Calculated properties

Li3SbSe4 (P-43m) was studied in r2SCAN, where its mean lattice thermal conductivity at 300 K equals 1.547 W/(m K) and its mean lattice thermal conductivity at 300 K with a single isotope of each element equals 1.569 W/(m K).

Within PET-OMAD-S+D3(BJ) (machine-learned potential), InAl2BN4 (P-42m) (at 2.5 GPa) is found to have a mean lattice thermal conductivity at 300 K of 57.79 W/(m K), a lattice thermal conductivity across the c axis at 300 K of 60.52 W/(m K), a lattice thermal conductivity along the c axis at 300 K of 52.34 W/(m K) and a mean lattice thermal conductivity at 300 K with a single isotope of each element of 58.40 W/(m K).

Within r2SCAN, Li2MgZnSb2 (P-4m2) is found to have a mean lattice thermal conductivity at 300 K of 4.631 W/(m K), a lattice thermal conductivity across the c axis at 300 K of 4.855 W/(m K), a lattice thermal conductivity along the c axis at 300 K of 4.184 W/(m K) and a mean lattice thermal conductivity at 300 K with a single isotope of each element of 4.745 W/(m K).

Measurements on InSe (R3m) at ambient pressure find a thermal conductivity of 0.76 W/(m K) (along c, 295 K, time-domain thermoreflectance). Measurements on InSe (γ, R3m) at ambient pressure find a thermal conductivity of 10.42 W/(m K) (in the basal plane). Within PET-OMAD-S+D3(BJ) (machine-learned potential), epsilon-InSe (at 6 GPa) is found to have a mean lattice thermal conductivity at 300 K of 5.335 W/(m K), a lattice thermal conductivity across the c axis at 300 K of 6.095 W/(m K), a lattice thermal conductivity along the c axis at 300 K of 3.817 W/(m K) and a mean lattice thermal conductivity at 300 K with a single isotope of each element of 5.413 W/(m K).

Experiment gives BN (F-43m) a thermal conductivity of 6 W/(cm K), or 600 W/(m K) (cubic, 300 K). c-BN was studied in r2SCAN, where its mean lattice thermal conductivity at 300 K equals 836.0 W/(m K) and its mean lattice thermal conductivity at 300 K with a single isotope of each element equals 1870 W/(m K).

Experimentally, Si3N4 (P63/m) at ambient pressure has a thermal conductivity of 69 W/(m K) (in the basal plane, 300 K). Experimentally, Si3N4 (β, P63/m) at ambient pressure has a thermal conductivity of 0.3 W/(cm K) (ceramic, 298 K, hot-pressed) and a thermal conductivity of 180 W/(m K) (along c, individual grain in sintered ceramic, thermoreflectance microscopy). beta-Si3N4 (at 6 GPa) was studied in PET-MAD-S 1.6 (machine-learned potential), where its mean lattice thermal conductivity at 300 K equals 157.0 W/(m K), its lattice thermal conductivity across the c axis at 300 K equals 100.8 W/(m K), its lattice thermal conductivity along the c axis at 300 K equals 269.5 W/(m K) and its mean lattice thermal conductivity at 300 K with a single isotope of each element equals 164.3 W/(m K).

In experiments on SiC (4H, P63mc), the thermal conductivity is 4.9 W/(cm K), or 490 W/(m K) (very high purity, lightly n-type). In experiments on SiC (4H, P63mc) at ambient pressure, the thermal conductivity is 471 W/(m K) (single crystal, in the basal plane, 300 K, semi-insulating) and the thermal conductivity is 345 W/(m K) (single crystal, along c, 300 K, semi-insulating). Within PET-OMAD-S (machine-learned potential), 4H-SiC (at 5 GPa) is found to have a mean lattice thermal conductivity at 300 K of 493.5 W/(m K), a lattice thermal conductivity across the c axis at 300 K of 534.8 W/(m K), a lattice thermal conductivity along the c axis at 300 K of 411.0 W/(m K) and a mean lattice thermal conductivity at 300 K with a single isotope of each element of 559.9 W/(m K).